At the PET-OMat-S (machine-learned potential) level, InAl<sub>7</sub>As<sub>7</sub>Sb (Cm) shows a volume of 25 Å^3/atom.
According to a hybrid's calculation of manganese's light (HSE06 ΔSCF on r2SCAN+U's structure, scaled to measurement), Mg2ZnS3 (Cc) has a Mn²⁺ photoluminescence (PL) energy of 2.181 eV.